Computed values

| formula | symmetry | system | measured | theory | remark | result |
|---|---|---|---|---|---|---|
| Gd3InO6 | R-3 | - | - | DFT (r2SCAN) | - | max. atomic moment 6.84 Bohr magnetons; magnetisation μ0M 0.00 T; energy of the lowest non-ferromagnetic order relative to the ferromagnetic state -3 meV per magnetic atom |
| o-silicon phosphide | - | - | a = 3.526, b = 20.563, c = 13.666 Å (single crystal, 293 K, single-crystal X-ray diffraction, on the paper's own axes) | revPBE+D3 | - | a-axis length 3.478 Å; cell parameter along the b axis 20.292 Å; c lattice constant 12.695 Å |
| Y3AsSe2 | P-3m1 | - | - | DFT (r2SCAN) | - | imaginary part of the interband dielectric function at 0.5 eV 1.9; imaginary part of the interband dielectric function at 0.75 eV 0.77; imaginary part of the interband dielectric function at 1 eV 0.55; imaginary part of the interband dielectric function at 1.25 eV 0.60; imaginary part of the interband dielectric function at 1.5 eV 0.68; imaginary part of the interband dielectric function at 2 eV 0.87 |
| MgAg₃Al | P4/mmm | (110) face | - | DFT (r2SCAN) | on (110), next to Ag | EFS(H₂ dissociation, adjacent fragments, r²SCAN) 0.19 eV |
| Co₃Ir₂ | R3̄m | - | - | DFT (r2SCAN) | - | closest Co–Co contact distance 2.45 Å; Co–Ir nearest-neighbor distance 2.60 Å |
| CsBSe₃ | P2₁/c | - | - | r2SCAN+rVV10 | - | shear elastic modulus 8.7 GPa; Young modulus 22.5 GPa; Poisson's coefficient ν 0.29; calculated density 4.48 g cm⁻³; bulk modulus −V(∂P/∂V) 16.8 GPa; universal elastic anisotropy (AU) 3.4 |
| K2MnGeSe4 | I-42m | - | - | r2SCAN+rVV10 | - | Mn quadrupolar coupling magnitude 23.3 MHz; highest nuclear quadrupole resonance frequency of manganese 6.98 MHz; principal component of the electric field gradient at the germanium site -0.91 ×10²¹ V/m²; Ge-site field-gradient asymmetry parameter 0.00; Ge quadrupolar coupling magnitude 4.32 MHz; highest nuclear quadrupole resonance frequency of germanium 0.720 MHz |
| clinoenstatite (magnesium metasilicate) | P2₁/c | point defect N_{O}, at (0.39, 0.22, 0.51) on a 4e lattice site | - | r2SCAN with HSE06 band edges | - | zero-phonon energy for electron capture at a centre of charge 0 3.87 eV; relaxation energy for electron capture in charge state 0 1.38 eV; mean phonon energy ħω for electron capture at q = 0 89 meV; lower-bound estimate of the Huang–Rhys parameter S for electron trapping in charge state 0 15.6; classical NMP barrier (e⁻ capture, initial charge state 0) 1.12 eV; emission maximum assuming radiative electron capture by a center of charge 0 2.49 eV |
| NaInSTe | Cc | - | - | hybrid DFT (HSE06) | without LO-TO splitting | maximum zone-center phonon frequency (no LO-TO splitting) 317 cm⁻¹ |
| Cu2CrSe4 | P-42m | - | - | r2SCAN+rVV10 | - | pressure coefficient of the band gap dE_g/dP 12.0 meV/GPa; calculated slope of Eg versus the natural logarithm of volume -0.31 eV; calculated derivative of the smallest direct gap with respect to ln V 0.22 eV; bulk modulus −V(∂P/∂V) 26.1 GPa |
| NiZnSb | F-43m | - | - | DFT (r2SCAN) | - | plasma frequency ωp 6.8 eV; Fermi velocity vF (rms) 0.91 ×10⁶ m/s; logarithmic moment ωln of the Eliashberg function 14 meV; Allen–Dynes root-mean-square phonon frequency ω2 17 meV; λ⟨ω²⟩ 92 meV²; phonon energy at which the cumulative electron-phonon coupling λ(ω) reaches half its total 16 meV |
| Pb4SnTe5 | I4/mmm | - | - | DFT (r2SCAN) | - | hole effective mass (harmonic mean over directions) 0.133 m_e |